Compound, Symmetry, Case, Theory, Remark, Result, measured
AlBaLiF₆, P2₁/c, -, r²SCAN, -, effective mass of electrons 0.59 m_e, -
SrRa₃Se₄, Cmmm, -, DD-RSH-CAM, -, theoretical smallest direct gap 3.683 eV, -
Bi₂STeCl₂, P3m1, -, PET-MAD-S 1.6+D3(BJ) (machine-learned potential), -, frequency of the lowest Γ-point optical mode (negative values denote imaginary frequencies) 21.19 1/cm, -
AlSrB₃O₇ (221), Cmme, "terminated by half a plane of O, with half a plane of O and BO beneath", r²SCAN, -, surface energy 1.08 J/m², -
IrNi₄Sc, F-43m, -, r²SCAN, -, theoretical E_gap with SO coupling 0.00 eV, -
PdSb₂, Fm-3m, -, r²SCAN, -, frequency of the lowest Γ-point optical mode (negative values denote imaginary frequencies) 106.9 1/cm, -
PtSrSi₂, Cmcm, -, r²SCAN, -, average QTAIM atomic volume of Sr 17.6 Å3; average QTAIM atomic volume of Pt 25.8 Å3; average QTAIM atomic volume of Si 18.3 Å3, -
AgYOSe, P4/nmm, -, r²SCAN, -, "ωLO,max 562 1/cm", -
ZnAg₂SiTe₄, Pc, "temperature: 600, bands: hse06, carriers: electrons, doping: 19", "strained cells' levels (r2SCAN, without spin-orbit coupling)", -, deformation potential Ξ of the conduction band 5.8 eV, -
Sr₂SiO₄, P2₁/m, -, r²SCAN, -, energy above the convex hull 72 meV atom⁻¹; atomization energy per atom 6.03 eV per atom; crystal density 4.28 g/cm3, Sr2SiO4 (phase not stated): density 4.5 g/cm³
CaSb₂O₆, C2/m, -, r²SCAN, -, low-frequency dielectric constant 9.7, -
Zn₂Pt₅Mg, I4/mmm, -, r²SCAN, -, avg. Bader charge (Mg) 1.66 e; avg. Bader charge (Pt) -0.60 e; avg. Bader charge (Zn) 0.66 e, -
TiHf₂N₃, I4/mmm, -, r²SCAN, -, VLT (10 nm film) 48 %; width of the hyperbolic region 0.51 eV; absorptive part ε2 of the interband dielectric function averaged from 800 to 2500 nm 11, -
Ba2WS5, I4mm, electrons, HSE06 + SOC, -, Seebeck coefficient at 600 K and a carrier concentration of 1e+18 cm⁻³ -594 uV/K; Seebeck coefficient at 600 K and a carrier concentration of 1e+19 cm⁻³ -397 uV/K; Seebeck coefficient at 600 K and a carrier concentration of 1e+20 cm⁻³ -208 uV/K; Seebeck coefficient at 600 K and a carrier concentration of 1e+21 cm⁻³ -72 uV/K, -
IrRuMo₄W₂, Pmmm, -, GGA-PBEsol, -, atomic volume 15.1 Å^3/atom, -
SnTlCsSe₃, C2/m, -, r2SCAN+rVV10, -, average QTAIM atomic volume of Cs 38.9 Å3; average QTAIM atomic volume of Tl 33.6 Å3; average QTAIM atomic volume of Sn 20.8 Å3; average QTAIM atomic volume of Se 39.0 Å3, -
Ga₂Mg₂S₂Se₃, P-3m1, "2D form, thickness 1 layer", rVV10, -, ΔEf -0.98 eV per atom, -
C40 TiSi₂, -, 4.5 GPa, GGA-PBEsol, -, atomic volume 13.4 Å^3/atom, TiSi2 (Fddd) at ambient pressure: volume 14.14 Å³/atom (diffraction)
sulvanite-type TaCu₃S₄, -, -, r²SCAN, -, low-frequency dielectric constant 6.1, -
CrBaN₃, P2₁/m, -, r²SCAN, -, elastic tensor component C44 40.3 GPa; elastic tensor component C55 36.2 GPa; elastic tensor component C66 40.4 GPa; elastic tensor component C15 16.9 GPa; elastic tensor component C25 1.1 GPa; elastic tensor component C35 4.7 GPa, -
InSiTe3, P-31m, "F on Te's site, in the growth that favours it most", r2SCAN+rVV10 with HSE06 band edges, further charges may be stable, defect formation energy E^f for a mid-gap Fermi level 0.82 eV, -
Cd₄MgS₅, I-4, lithium at the magnesium position, DD-RSH-CAM, -, (+/-) defect level above the top of the valence band 1.02 eV; (+/-) defect level below the bottom of the conduction band 2.24 eV, -
Bi₆Sr₄O₁₉, I23, -, r²SCAN, signs depend on the cell's orientation, electronic contribution to the electro-optic coefficient r41 -0.06 pm/V, -
Ga₂SrAs₂, P2/m, holes, HSE06 + SOC, -, maximum power factor per unit relaxation time (PF/τ) at 300 K 4.1 ×10¹⁰ W/(m K² s); maximum power factor per unit relaxation time (PF/τ) at 600 K 9.0 ×10¹⁰ W/(m K² s); maximum power factor per unit relaxation time (PF/τ) at 900 K 13 ×10¹⁰ W/(m K² s), -
C40 CrSi2, P6222, -, r²SCAN, -, frequency of the lowest Γ-point optical mode (negative values denote imaginary frequencies) 209.4 1/cm, -
CuCo₉WNb, R3m, -, SevenNet-0 (machine-learned potential), -, elastic constant C44 49.72 GPa; Poisson's ratio νH in the Hill approximation 0.379; longitudinal acoustic velocity (polycrystalline average) 5.201 km/s; polycrystalline transverse sound velocity 2.300 km/s; ΘD (elastic) 338.7 K, -
ZrRu6Al5, Immm, -, r²SCAN, -, wavelength of the reflectance dip 570 nm; reflectivity at the bottom of the spectral dip 35 %, -
Ag₄SrBa, Immm, -, r²SCAN, -, reflectance at 450 nm 55 %; reflectance at 550 nm 62 %; reflectance at 633 nm 60 %; reflectance at 650 nm 60 %, -
spinel Al₂CdSe₄, -, -, r²SCAN, -, effective mass of electrons 0.13 m_e, -
Bi12MnO20, C2, -, r2SCAN+U and PBEsol+U, -, elastic tensor component C46 -2.5 GPa, -
PbLiRbO₃, P2₁/m, -, r2SCAN + SOC, -, spin-splitting energy ΔE (VB) 0.00 meV; α (VB spin splitting) 0.00 eV Å; spin-splitting energy ΔE (CB) 0.00 meV; SOC-induced spin-splitting parameter α (conduction band) 0.00 eV Å, -
EuOF, R-3m, -, MACE-MPA-0 (machine-learned potential), -, frequency of the lowest Γ-point optical mode (negative values denote imaginary frequencies) 92.94 1/cm, -